Task: estimate the r²SCAN result for the (110) surface of Na2LiCoH6 (Fm-3m) (7.4 Å film).
Answer: surface EA 2.55 eV

Task: estimate the r²SCAN result for orthorhombic BaCa₂Au (No. 63).
Answer: modulus of hydrostatic compression 18.5 GPa

Task: estimate the r2SCAN with spin–orbit coupling result for holes in SrGaAlS4 (P4/nbm).
Answer: maximum power factor per unit relaxation time (PF/τ) at 300 K 21 ×10¹⁰ W/(m K² s), maximum power factor per unit relaxation time (PF/τ) at 600 K 38 ×10¹⁰ W/(m K² s) and maximum power factor per unit relaxation time (PF/τ) at 900 K 49 ×10¹⁰ W/(m K² s)

Task: estimate the r²SCAN result for BaZrTe3 (Pnma).
Answer: crystallographic density Dx 5.91 g/cm^3, energy relative to the most stable decomposition products 11 meV atom⁻¹ and cohesive energy Ec 4.38 eV atom⁻¹

Task: estimate the r²SCAN result for rhombohedral AlIrF₆ (No. 148).
Answer: dE_g/dP 56.4 meV/GPa, theoretical hydrostatic deformation potential of the gap (dE_g/dlnV) -2.86 eV, theoretical volume deformation potential of the minimum direct band gap -2.88 eV and modulus of hydrostatic compression 50.7 GPa

Task: estimate the r²SCAN result for tetragonal NiS (No. 136).
Answer: lightness in the CIE L*a*b* color space 86, a* value 0.00, b* coordinate in CIELAB colour space 8 and chroma C* 8

Task: estimate the MACE-MPA-0 (machine-learned potential) result for KLaSiSe2S2 (P21) (remark: without LO-TO splitting).
Answer: highest phonon wavenumber at q = 0 (without LO–TO splitting) 499 1/cm

Task: estimate the r²SCAN result for monoclinic Rb₂K(CO₃)₂ (No. 12).
Answer: g(EF) 0.79 per eV per atom

Task: estimate the r²SCAN result for tetragonal Sc₅Ir₄Pd (No. 123).
Answer: EFG asymmetry parameter η at the Pd site 0.00

Task: estimate the r2SCAN+U result for the (1-11) surface of CaLaFeSbO6 (P1) (ending in O over O and La, from the bulk band edges).
Answer: surface EA 2.04 eV

Q: What does r²SCAN give for orthorhombic Ba₃Cu₂Ga₉ (No. 71)?
A: The g(EF) is 0.34 per eV per atom.

Task: estimate the r2SCAN with spin–orbit coupling result for C11H10O2 (P-1).
Answer: bandgap (r2SCAN, SOC included) 2.93 eV

Task: estimate the Boltzmann equation in the hybrid HSE06, with Ge's mass set to 58.7 result for monoclinic CaCo₂GeO₆ (No. 12) (temperature: 300, mass of: Ge, mass: 58.7).
Answer: coherence fraction κC/κL at 300 K (HSE06 phonon BTE, one element's mass changed) 1.00 %, 4ph share of the total scattering rate of heat-carrying phonons at 300 K (HSE06 phonon BTE, mass substitution on one element) 4.0 %, phonon mean free path at 50% cumulative lattice thermal conductivity at 300 K (BTE, HSE06, one element's mass changed) 36.3 nm, lattice thermal conductivity along the a axis at 300 K from the Boltzmann transport equation using HSE06, with the mass of one element altered 31.93 W/m-K, BTE-calculated LTC along the b axis at 300 K using the HSE06 hybrid functional with one element assigned a different mass 30.75 W/m-K and κ_lat,c (300 K, BTE, HSE06, mass substitution on one element) 8.74 W/m-K

Task: estimate the r²SCAN result for orthorhombic Ba₂PdH₄ (No. 62).
Answer: maximum polar-mode LO frequency ωLO 1333 1/cm

Q: What does LDA give for In4SnTe4 (Pa-3) (remark: without LO-TO splitting)?
A: The highest phonon wavenumber at q = 0 (without LO–TO splitting) is 193 1/cm.

Q: What does r²SCAN give for monoclinic Cs₃EuF₇ (No. 8)?
A: The avg. Bader charge (Cs) is 0.93 e, the avg. Bader charge (Eu) is 2.45 e and the avg. Bader charge (F) is -0.75 e.

Task: estimate the r²SCAN result for orthorhombic SrCuV₂O₇ (No. 62).
Answer: ΔE_hull 7 meV atom⁻¹, cohesive energy Ec 5.63 eV atom⁻¹ and crystallographic density Dx 4.16 g/cm^3

Q: What does r2SCAN+rVV10 give for orthorhombic BiAsSe (No. 62) (T/K = 300)?
A: The v_median of heat carriers along the axis of largest κ is 1.4 km s⁻¹ and the median lifetime of heat-carrying phonons along the direction of highest thermal conductivity is 9.6 ps.

Task: estimate the HSE06 with spin–orbit coupling result for In0.5Al0.5P/Al0.6875Ga0.3125As on GaAs(001).
Answer: barrier height for electrons going from In₀.₅Al₀.₅P to Al₀.₆₈₇₅Ga₀.₃₁₂₅As 0.148 eV, barrier height for holes going from In₀.₅Al₀.₅P to Al₀.₆₈₇₅Ga₀.₃₁₂₅As -0.393 eV, theoretical bandgap of In₀.₅Al₀.₅P 2.199 eV and theoretical bandgap of Al₀.₆₈₇₅Ga₀.₃₁₂₅As 1.954 eV

Q: What does rev-vdW-DF2 give for hexagonal TiTe₂ (No. 186) (constrained to the ZrTe₂ lattice)?
A: The theoretical Eg is 0.00 eV.
Experimentally, unstrained TiTe2 (P-3m1) has a band gap of 0 eV (metallic, no gap).

Q: What does r²SCAN give for tetragonal Nb₂MoRu (No. 123)?
A: The closest Nb–Mo contact distance is 2.76 Å and the closest Nb–Ru contact distance is 2.76 Å.

Task: estimate the r²SCAN result for La2MnIr4Ge3 (P-4m2).
Answer: N(EF) including spin-orbit coupling 0.55 per eV per atom

Q: What does r²SCAN give for tetragonal La₄Ag₃O₄S₄ (No. 121)?
A: The lightness in the CIE L*a*b* color space is 48, the a* value is 2, the b* coordinate in CIELAB colour space is -4 and the chroma C* is 4.

Q: What does r2SCAN+rVV10 give for monoclinic PtRhS₄ (No. 12)?
A: The avg. Bader charge (Pt) is 0.51 e, the avg. Bader charge (Rh) is 0.60 e and the avg. Bader charge (S) is -0.28 e.